PBEsol run on OsNiLa2Si6 (Amm2) finished: atomic volume = 17.2 Å^3/atom
r²SCAN run on Li4As2Se3 (P2/c) finished: crystal density = 3.52 g/cm³, energy above the lowest-energy combination of other phases = 33 meV atom⁻¹, energy of cohesion = 3.13 eV atom⁻¹
r²SCAN run on SnNi2As (P-6m2) finished: magnetic moment per atom = 0.00 μ_B/atom
PBE run on rock salt TiB (Fm-3m) finished: electronic DOS in a window of about ±0.2 eV centered on the Fermi energy = 0.595 states/eV per atom, average Fermi velocity = 5.802 10⁵ m/s
PBEsol run on GaBP2 (P-4m2), in the GaBAs2 lattice (remark: doubtful) finished: mean electronic dielectric constant ε∞ = 11.57, orientationally averaged refractive index in the long-wavelength limit = 3.401
r²SCAN run on Nb3ScS8 (P-3m1) finished: E_f = -1.32 eV atom⁻¹
r²SCAN run on ZrLi2Br5Cl (Cc) finished: crystal density = 3.59 g/cm³, energy above the lowest-energy combination of other phases = 7 meV atom⁻¹, energy of cohesion = 3.62 eV atom⁻¹
PBEsol run on AgCuIn2 (P-3m1) finished: resistivity ρ at 300 K = 8.3 uOhm cm
LDA run on Pt2Li5 (P4/mbm) finished: crystal density = 7.09 g/cm³, DOS at EF = 0.28 per eV per atom
PBEsol run on Na4ClF3 (Pm-3m) finished: crystal density = 2.483 g/cm³, average nearest-neighbor distance = 2.489 Å, cell length a = 4.978 Å, mean nearest-neighbour (NN) distance of chlorine for a coordination number of 6 = 2.489 Å, mean nearest-neighbour (NN) distance of fluorine for a coordination number of 6 = 2.489 Å
r2SCAN+U run on TiF2 (P4_2/mnm) (remark: the magnetic order is undecided) finished: max. atomic moment = 1.40 μB, saturation magnetization = 0.58 T
r2SCAN+U run on VO (P6_3/mmc) finished: crystal density = 5.49 g/cm³, energy above the lowest-energy combination of other phases = 26 meV atom⁻¹ [experimental value: VO (Fm-3m): density = 5.758 g/cm³]
r2SCAN+U+rVV10 fit to orders, Monte Carlo run on MnBr (R-3m) finished: Néel point from a spin-model fit to magnetic orders = 1169 K
r2SCAN with independent particles and HSE06's gap, where absorption reaches 1 per μm run on LiNa3K2Sb2 (P-4m2), gap: HSE06, wavelength: 589, thickness: 500 finished: optical absorption edge taken at α = 1 μm⁻¹ = 1.65 eV
r²SCAN run on ReNCl4 (I4), C_N defect, 1/4 substitution finished: total magnetic moment per cell = 1 μB, maximum atom-resolved spin moment = 0.224 μB
PBE run on rock salt CaSe (remark: without LO-TO splitting) finished: highest-frequency Γ mode without LO–TO splitting = 172 cm⁻¹ [experimental value: highest zone-centre phonon = 168 cm⁻¹ (single crystal, infrared reflection)]
r²SCAN run on AuNaF4 (P4/mcc) finished: magnetic moment per atom = 0.00 μ_B/atom
r²SCAN run on Al3Rh4Mg (I4/mmm) finished: crystal density = 7.94 g/cm³, energy above the lowest-energy combination of other phases = -4 meV atom⁻¹, DOS at EF = 0.17 per eV per atom
r²SCAN run on Ce2Tl3 (P4/mbm) finished: crystal density = 9.72 g/cm³, energy of cohesion = 3.18 eV atom⁻¹
r²SCAN run on Cs2TiCl6 (Fm-3m), -0.8% biaxial strain in the (001) plane finished: strain energy = 0.439 meV atom⁻¹, average in-plane stress (tensile positive) = -0.165 GPa
PBE run on NaNCO (R3m), ε_[0001] = +1.6%, uniaxial finished: static dielectric constant = 4.8
r²SCAN run on omega-phase Zr finished: wavenumber of the lowest-lying optical phonon at the Brillouin zone centre (negative if imaginary) = 87.89 cm⁻¹
r²SCAN run on CoCrO4H2 (Pmc2_1) finished: atomic volume = 8.4 Å^3/atom
r2SCAN+D4 run on Sb2Te (Cmcm) finished: crystal density = 6.23 g/cm³, energy above the lowest-energy combination of other phases = 100 meV atom⁻¹, DOS at EF = 0.17 per eV per atom